Simulation summary

cobalt(II) fluoride in P42/mnm
functional: BEEF-vdW
site-resolved spin magnetic moment of Co: 2.57 μ_B
expt.: ordered moment 2.57 μB (for Co, at a low temperature)